Simulation summary

Compound & Symmetry & System & Functional & Mean atomic volume [Å^3/atom] & experiment \\
\hline
hexagonal YSn4O(PO4)3 & P63 & - & r2SCAN+rVV10 & 14 & - \\
hexagonal NaZn4Sb3 & P63/mmc & - & r²SCAN & 25 & volume = 24.94 Å³/atom (295 K, diffraction) \\
orthorhombic Co2TcO4 & Imma & - & r2SCAN+U & 11 & - \\
orthorhombic KBaPo3 & Cmcm & - & r2SCAN+rVV10 & 44 & - \\
monoclinic Ac2CoTiO6 & C2/m & - & r2SCAN+U & 13 & - \\
tetragonal Ga3P2Sb & I-4m2 & - & PET-OMat-S (machine-learned potential) & 24 & - \\
hcp Hf & P63/mmc & pressurized to 1.5 GPa & DFT-LDA & 21 & Hf (P63/mmc) at ambient pressure: volume = 22.38 Å³/atom (diffraction) \\
WNbC2 & Pmm2 & - & r²SCAN & 11 & - \\
trigonal Fr2HfCl6 & P-3m1 & - & HSEsol & 31 & - \\
orthorhombic Hf3PdH2 & Pmmm & - & r²SCAN & 14 & - \\
trigonal K2TeO3 & P-3 & - & GGA-PBE & 21 & volume = 20.11 Å³/atom (diffraction) \\
trigonal HfTi4Te10 & P-3m1 & - & r2SCAN+D4 & 28 & - \\